formula  symmetry  case  functional  K$_{0}$ [GPa]  measured
wurtzite InN  P63mc  at 15 GPa  PBEsol  201  InN (P63mc) at ambient pressure: bulk modulus = 125.5 GPa (powder, x-ray diffraction in a diamond-anvil cell)